DFT results

[DFT (PBEsol)] titanium dioxide-II: hole mass (harmonic mean over directions) = 1.466 m_e [lab value: TiO2 (anatase, I41/amd): hole mass = 0.8 m_e]
[r2SCAN meta-GGA] antifluorite rubidium telluride (Fm-3m, #225) (remark: doubtful): hole mass (harmonic mean over directions) = 2.495 m_e
[DFT (PBEsol)] NaLi7Se4 (P-43m, #215): hole mass (harmonic mean over directions) = 0.615 m_e, shear modulus (Hill average) = 22.27 GPa, Young's modulus (Hill average) = 54.84 GPa, highest zone-centre vibration of the computed cell = 434.6 cm⁻¹, energy of mixing from Li2Se and Na2Se in the Fm-3m structure = 23.63 meV/atom, Poisson's ratio (Hill average) = 0.231
[rev-vdW-DF2] ScAgSe2 (P-3m1, #164), +1.5% (0001) biaxial strain, out-of-plane dimension fixed: hole mass (harmonic mean over directions) = 0.274 m_e, energy relative to the unstrained cell = 4.561 meV/atom, mean in-plane stress, positive in tension = 2.170 GPa
[r2SCAN+rVV10] calcite (calcium carbonate): hole mass (harmonic mean over directions) = 2.615 m_e
[GLLB-SC] InAlP2 (P-4m2, #115): hole mass (harmonic mean over directions) = 0.302 m_e
[revPBE] CaCd2P2 (P-3m1, #164), constrained to the CaZn2P2 lattice: hole mass (harmonic mean over directions) = 0.221 m_e
[DFT (PBEsol)] wurtzite ZnS (P63mc), at 5 GPa: hole mass (harmonic mean over directions) = 0.449 m_e, shear modulus (Hill average) = 32.63 GPa, Young's modulus (Hill average) = 88.26 GPa, elastic constant C11 = 145.3 GPa, elastic constant C12 = 81.81 GPa [lab value: ZnS (P63mc) at ambient pressure: hole mass = 1.4 m_e (along c, top), shear modulus = 33.3 GPa (single crystal), Young's modulus = 87.3 GPa (single crystal), C11 = 122 GPa (single crystal, ultrasonic), C12 = 66.3 GPa]
[optB88-vdW] B1 lithium chloride: hole mass (harmonic mean over directions) = 1.354 m_e
[revPBE] diamond (carbon), (001) in-plane biaxial strain of +2%: hole mass (harmonic mean over directions) = 0.332 m_e [lab value: unstrained C (diamond, Fd-3m): hole mass = 1.1 m_e (300 K)]
[GLLB-SC] Ca2ZnN2 (I4/mmm, #139), (001) in-plane biaxial strain of -0.8%: hole mass (harmonic mean over directions) = 0.999 m_e
[DFT (PBE)] scheelite-type zirconium silicate: hole mass (harmonic mean over directions) = 1.578 m_e
[DFT-LDA] ceria (CeO2) (Fm-3m): hole mass (harmonic mean over directions) = 1.372 m_e
[DFT (PBEsol)] WSSe, sheet, +1% uniaxial strain in its plane, at right angles to a shortest lattice vector: hole mass (harmonic mean over directions) = 0.421 m_e, energy relative to the unstrained cell = 1.153 meV/atom, uniaxial stress, positive in tension = 1.301 N/m
[PBE+U] PZT 50/50 (Pb2ZrTiO6) (Amm2, #38), (001) in-plane biaxial strain of -1.5% (remark: doubtful): hole mass (harmonic mean over directions) = 0.618 m_e
[LAK] BeHgS2 (R3m, #160), uniaxial [0001] strain of +3.6%: hole mass (harmonic mean over directions) = 0.416 m_e, energy relative to the unstrained cell = 11.30 meV/atom, uniaxial stress, positive in tension = 5.024 GPa
[DFT (PBEsol)] Pb2ZrSnO6 (I4mm, #107): hole mass (harmonic mean over directions) = 0.653 m_e
[mBJ] HfSnGe4Si2O16 (C2/m, #12): hole mass (harmonic mean over directions) = 1.797 m_e
[r2SCAN meta-GGA] high-temperature clinoenstatite (magnesium metasilicate) (C2/c, #15) (remark: doubtful): hole mass (harmonic mean over directions) = 2.857 m_e
[DFT-LDA] O3-sodium cobalt oxide (R-3m, #166) (remark: doubtful): hole mass (harmonic mean over directions) = 5.931 m_e
[DFT (PBE)] NaBiSn2O6 (P4mm), at 3 GPa: hole mass (harmonic mean over directions) = 1.937 m_e
[BLYP] Ba2Sc4HfZrO12 (Pm, #6) (remark: doubtful): hole mass (harmonic mean over directions) = 1.592 m_e
[DFT (PBEsol)] Y2ScGaN4 (R-3m, #166): hole mass (harmonic mean over directions) = 0.554 m_e, shear modulus (Hill average) = 85.94 GPa, Young's modulus (Hill average) = 223.5 GPa, elastic constant C11 = 332.8 GPa, elastic constant C12 = 132.3 GPa
[vdW-DF-C09] Hf2ZrTiS8 (P2/m, #10), two-dimensional structure, layer count 1: hole mass (harmonic mean over directions) = 0.218 m_e
[DFT (PBEsol)] Ca2PI (R-3m), -0.8% biaxial strain in the (11-20) plane: hole mass (harmonic mean over directions) = 0.656 m_e, energy relative to the unstrained cell = 0.955 meV/atom, mean in-plane stress, positive in tension = -0.622 GPa
[PBE+D3] 3C-silicon carbide, +2% [110] uniaxial strain, lateral dimensions fixed (remark: doubtful): hole mass (harmonic mean over directions) = 0.492 m_e, energy relative to the unstrained cell = 6.183 meV/atom, uniaxial stress, positive in tension = 9.400 GPa [lab value: unstrained SiC (3C, F-43m): hole mass = 0.45 m_e]
[DFT (PBEsol)] CdZnGe4O10 (Amm2, #38), -2.4% (001) biaxial strain, out-of-plane dimension fixed (remark: doubtful): hole mass (harmonic mean over directions) = 1.244 m_e
[r2SCAN+rVV10] zinc-blende GaAs (F-43m), -3% biaxial strain in the (111) plane: hole mass (harmonic mean over directions) = 0.143 m_e, energy relative to the unstrained cell = 23.97 meV/atom, mean in-plane stress, positive in tension = -6.012 GPa [lab value: unstrained GaAs (zinc blende, F-43m): hole mass = 0.5 m_e]
[LAK] Sc3AlN4 (I4/mmm), -0.5% biaxial strain in the (001) plane: hole mass (harmonic mean over directions) = 0.370 m_e
[DFT (PBEsol)] ScYN2 (R3m, #160) (remark: doubtful): hole mass (harmonic mean over directions) = 1.551 m_e
[optB88-vdW] HfSiC2 (R3m, #160), uniaxial [0001] strain of -2% (remark: doubtful): hole mass (harmonic mean over directions) = 1.342 m_e
[DFT (PBE)] Li2TaNbO6 (R-3, #148), uniaxial [1-100] strain of +1.6% (remark: doubtful): hole mass (harmonic mean over directions) = 1.886 m_e